DFT results

Experiment gives unstrained LiBeP (P4/nmm) a volume of 13.15 Å³/atom (diffraction). Within PET-OMAD-S (machine-learned potential), LiBeP (P4/nmm) (+0.75% uniaxial strain along [001]) is found to have a cell volume per atom of 12.8 Å3/atom.
ordered Cs$_{0.75}$Na$_{0.25}$Au (Pm$\bar{3}$m) was studied in HSE, where its cell volume per atom equals 46.9 Å3/atom.
Sr$_2$MgZn$_2$Sn$_2$(PO$_4$)$_4$ (P1) was studied in r²SCAN, where its cell volume per atom equals 14.8 Å3/atom.
ordered Mg$_{0.5}$Zn$_{0.5}$O (P4/mmm) (+1.5% uniaxial strain along [110]) was studied in GGA-PBEsol, where its cell volume per atom equals 9.6 Å3/atom.
Within r²SCAN, LaNi$_2$GaN (Cmcm) is found to have a cell volume per atom of 14.7 Å3/atom.
Within r²SCAN, WCo$_6$Si (P$\bar{6}$m2) is found to have a cell volume per atom of 11.0 Å3/atom.
Within GAM, AgIn$_3$Sb$_2$Te$_2$ (P$\bar{4}$m2) (+1% biaxial strain in the (001) plane) is found to have a cell volume per atom of 38.5 Å3/atom.
Within r²SCAN, Zr2Zn3Al3 (Pmmm) (-1.5% biaxial strain in the (100) plane) is found to have a cell volume per atom of 16.3 Å3/atom.
V2IrPd (P4/mmm) was studied in r²SCAN, where its cell volume per atom equals 14.0 Å3/atom.
Within GGA-PBEsol, Ni$_5$Cu$_2$Au$_2$ (Immm) (+1% biaxial strain in the (001) plane) is found to have a cell volume per atom of 12.2 Å3/atom.
Within r2SCAN+U, MgV$_2$O$_5$ (Cmcm) is found to have a cell volume per atom of 12.6 Å3/atom.
K$_2$MgH$_3$F (Immm) (at 3 GPa) was studied in GGA-PBEsol, where its cell volume per atom equals 14.1 Å3/atom.
La$_6$Ru$_2$Zn (C2/m) was studied in r²SCAN, where its cell volume per atom equals 28.1 Å3/atom.
Ba$_2$SbGeAs (P2$_1$/m) was studied in GGA-PBEsol, where its cell volume per atom equals 32.7 Å3/atom.
Within GGA-PBEsol, ScPdNiIn (F$\bar{4}$3m) is found to have a cell volume per atom of 16.0 Å3/atom.
Within DFT-LDA, Cu$_4$SnPbS$_4$Se$_2$ (Cm) is found to have a cell volume per atom of 20.3 Å3/atom.
Experimentally, ZrSi2 (Cmcm) at ambient pressure has a volume of 16.71 Å³/atom (diffraction). C49 ZrSi$_2$ (at 12 GPa) was studied in GGA-PBEsol, where its cell volume per atom equals 15.1 Å3/atom.
Nb$_3$Mo$_2$ (I4/mmm) was studied in GGA-PBEsol, where its cell volume per atom equals 16.5 Å3/atom.
NbMo$_5$ (Cmmm) was studied in vdW-DF3-opt1, where its cell volume per atom equals 15.8 Å3/atom.
AsP$_5$ (Cm) was studied in r2SCAN+rVV10, where its cell volume per atom equals 20.7 Å3/atom.
Within r²SCAN, Ta2MoCN2 (Pm) is found to have a cell volume per atom of 11.4 Å3/atom.
Within HSE, LaMnNbO$_6$ (P312) is found to have a cell volume per atom of 13.0 Å3/atom.
Ca$_3$Bi$_2$O (Cmcm) was studied in r2SCAN+rVV10, where its cell volume per atom equals 26.3 Å3/atom.
BaMgZnGa$_2$ (F222) was studied in r²SCAN, where its cell volume per atom equals 23.7 Å3/atom.